The ionization energy is 403 kJ/mol for rubidium (Rb), 549 kJ/mol for strontium (Sr), 600 kJ/mol for yttrium (Y), 640 kJ/mol for zirconium (Zr), 652 kJ/mol for niobium (Nb), 684 kJ/mol for molybdenum (Mo), 687 kJ/mol for technetium (Tc), 710 kJ/mol for ruthenium (Ru), 720 kJ/mol for rhodium (Rh) and 804 kJ/mol for palladium (Pd).